Calculated properties

PET-OMat-S (machine-learned potential) predicts that CoPtAgAl3 (P4mm) has a min. optical phonon freq. at Γ (imag. as negative) of 57.16 cm^-1.

a study of an altermagnet's splitting in HSE06 (with r2SCAN's k-mesh correction) gives LiLa2RuO6 (P42/n) (remark: from a coarse k-mesh) a HSE06 mean altermagnetic band splitting of 0.017 eV.

PBE gives SrNiSn4 (Cmcm) a crystal density of 6.82 g/cm3, a decomposition energy (negative if stable) of 27 meV atom⁻¹, a cohesive energy (E_coh) of 3.51 eV atom⁻¹ and a N(E_F) of 0.54 per eV per atom.

SevenNet-l3i5 (machine-learned potential) gives L12 PtCu3 (+1.5% biaxial strain in the (111) plane) (remark: without LO-TO splitting) a highest phonon wavenumber at q = 0 (without LO–TO splitting) of 218 cm^-1.

PBE gives MgPd2Sn (Fm-3m) an E_f of -0.66 eV atom⁻¹.

PBEsol predicts that LaCuHf2O6 (P4/mmm) (on the lattice of LaCuTi2O6) has an average electron effective mass of 0.42 mₑ.

PBEsol predicts that TaMo (Pm-3m) has a DOS within ~0.2 eV of E_F of 0.590 states/eV per atom, a free-carrier plasma energy averaged over all directions of 8.182 eV and a direction-averaged ρλ of 6.651 10⁻¹⁶ Ω m².

r2SCAN+rVV10 predicts that chalcopyrite AgFeSe2 has an E_f of -0.28 eV atom⁻¹.

r2SCAN+rVV10 gives YPt2Pb (P63/mmc) an average volume per atom of 20.8 Å³/atom.

r2SCAN+rVV10 predicts that Ce3TiBi5 (P63/mcm) (remark: the magnetic order is undecided) has a net spin moment of 0.35 μB/atom.

r2SCAN predicts that hexagonal potassium fluorosilicate (P63mc) has an average volume per atom of 13.8 Å³/atom. Experiment gives it a volume of 14.16 Å³/atom (diffraction).

G0W0 from r2SCAN gives hexagonal lithium phosphide (P63/mmc) a smallest direct quasiparticle gap from G0W0 on top of r2SCAN of 3.26 eV and a r2SCAN-based G0W0 direct–fundamental gap difference of 1.47 eV.

r2SCAN+rVV10 predicts that SrZrAs (I4/mmm) has a net spin moment of 0.00 μB/atom.

r2SCAN gives InHfNbN4 (Ima2) an E_f of -1.07 eV atom⁻¹.

r2SCAN+U+rVV10 gives cobalt orthotitanate (R3m) a calculated min. direct gap of 2.09 eV.

PBEsol gives ScRh3B (Pmmm) an average volume per atom of 13.6 Å³/atom. In the lab, ScRh3B (Pm-3m) shows a volume of 13.56 Å³/atom (diffraction).

r2SCAN predicts that Rb3YF6 (R3) has a calculated min. direct gap of 7.07 eV.

PBEsol gives TiNbW2O8 (Cm) a crystal density of 8.08 g/cm3 and a N(E_F) of 0.29 per eV per atom.

r2SCAN+rVV10 gives KSrTaTcO6 (F-43m) a crystal density of 6.67 g/cm3 and a cohesive energy (E_coh) of 6.23 eV atom⁻¹.

PBEsol gives half-Heusler HfNiSi (at 2 GPa) a lattice parameter along the a axis of 5.698 Å, a crystal density of 9.523 g/cm3, an average nearest-neighbor distance ⟨d_NN⟩ of 2.467 Å, a shortest center-to-vertex distance in the Hf coordination polyhedron of 2.467 Å, a largest Hf–ligand distance in the first coordination shell of 2.467 Å and a change in cell volume of -1.153 %.

optB88-vdW gives AlBN2 (P-4m2) (+2% biaxial strain in the (110) plane) a calculated band gap E_g of 3.25 eV.

r2SCAN gives O3-NaTiS2 (R-3m) a minimum plasma energy over polarizations of 0.05 eV, a solar absorptance of a flat surface of 72 %, a localized surface plasmon resonance quality factor −ε_1/ε_2 at 633 nm of 0.00, a reflectance (633 nm) of 17 %, a T_vis (daylight, 10 nm thick film) of 82 % and a ΔR between polarizations at 633 nm of 5 points.

r2SCAN gives cesium azide (C2/m) a low-frequency dielectric constant of 6.5.

PBEsol predicts that NaCl-type scandium monosulfide has a mean free path l_e of conduction electrons at room temperature of 3.136 nm.